DFT results

formula & symmetry & case & functional & remark & result & experiment \\
\hline
orthorhombic Al$_{4}$CO$_{4}$ & Cmc2$_{1}$, No. 36 & substitutional vanadium impurity at the Al site, site 4a at 0 0.4 0.08 & r2SCAN with HSE06 band edges & - & unpaired electrons (charge +2) 0.00; unpaired electrons (charge +1) 1; unpaired electrons (charge 0) 2; unpaired electrons (charge -1) 3 & - \\
Au6Zn8Ga & R-3 & (0001) surface, 10.7 Å film & r2SCAN+SOC & - & surface energy 1.08 J/m² & - \\
CaCrO3 & Pm-3m & - & SCAN+rVV10 & not the ground state & density of states within about 0.2 eV of the Fermi level 0.754 states/eV per atom; spin polarisation near the Fermi level 100 %; largest spin moment on one atom 1.935 μB & CaCrO3 (perovskite, Pnma): ordered moment 1.2 μB (for Cr, quoted experimental value) \\
monoclinic K$_{3}$CeU$_{2}$S$_{6}$ & C2/m, No. 12 & - & r2SCAN+rVV10 & - & effective density of valence states at 300 K 3.6e+20 per cm³; distance to the next valence band of its spin 0.00 eV; distance to the valence top of the other spin 2.72 eV & - \\